Calculated properties

r2SCAN predicts that TiCoNi [P-3m1] has an average volume of titanium atoms by Bader partitioning of 9.2 Å^3, an average volume of cobalt atoms by Bader partitioning of 14.0 Å^3 and an average volume of nickel atoms by Bader partitioning of 13.4 Å^3.

HSE06 + spin-orbit coupling predicts that electron carriers in CuGeSiP3 [Cm, #8] has a S at carrier concentration 1e+18 cm⁻³ and T = 600 K of -179 μV/K, a S at carrier concentration 1e+19 cm⁻³ and T = 600 K of -357 μV/K, a S at carrier concentration 1e+20 cm⁻³ and T = 600 K of -196 μV/K and a S at carrier concentration 1e+21 cm⁻³ and T = 600 K of -78 μV/K.

r2SCAN+rVV10 predicts that trigonal HfS2(0001) on a TiO2(101) [I4_1/amd] substrate has a work of separation (WoS) of 0.267 J/m², a shortest interatomic distance across the interface of 2.79 Å and an interface dipole potential step ΔV of -0.0543 eV.

r2SCAN + spin-orbit coupling predicts that electron carriers in MgBe2P2 [P-3m1, #164] has a maximum PF/τ at 300 K of 4.9 ×10¹⁰ W/(m K² s), a maximum PF/τ at 600 K of 14 ×10¹⁰ W/(m K² s) and a maximum PF/τ at 900 K of 38 ×10¹⁰ W/(m K² s).

r2SCAN predicts that CaTi2Ir3 [P4/mmm, #123] has a reflectivity (450 nm) of 48 %, a reflectivity (550 nm) of 52 %, a reflectivity (633 nm) of 54 % and a reflectivity (650 nm) of 55 %.

r2SCAN gives CsLiS [P4/nmm] a shear modulus G of 15 GPa and a tensile modulus of 37 GPa.

r2SCAN+rVV10 gives KHg2SnBr8 [P-1, #2] an in-plane electron mass of 7.1 m_e, an electron effective mass for density of states calculations of 8.5 m_e, an effective DOS N_c (T = 300 K) of 6.2e+20 per cm³, a separation between the lowest conduction band and the next one of the same spin of 0.71 eV, a hole mass of 8.5 m_e and an in-plane effective mass of holes of 7.8 m_e.

r2SCAN+rVV10 gives ZrNb2Te6 [C2/m, #12] a calculated E_g (with SOC) of 0.00 eV.

LAK gives L12 LuPt3 a V/N of 17.4 Å³/atom. In the lab, LuPt3 (Pm-3m) shows a volume of 16.33 Å³/atom (diffraction).

r2SCAN predicts that GeAs2 [Pa-3, #205] has a reflectance at 589 nm of 55.78 %, a 589 nm refractive index of 3.570, an extinction coefficient at 589 nm of 3.377, a 193 nm refractive index of 1.076 and an extinction coefficient at 193 nm of 2.824.

r2SCAN+U+rVV10 predicts that WO3N2H4 [P3_221, #154] has an electron effective mass for density of states calculations of 11 m_e, an effective DOS N_c (T = 300 K) of 9.2e+20 per cm³, a spacing of the two lowest CBs of 0.14 eV, a hole mass of 2.5 m_e, a m_dh* of 2.2 m_e and a hole effective density of states (Nv) at 300 K of 8.2e+19 per cm³.

SevenNet-0 (machine-learned potential) gives NaLiO2 [P63/mmc] a compression modulus of 46 GPa.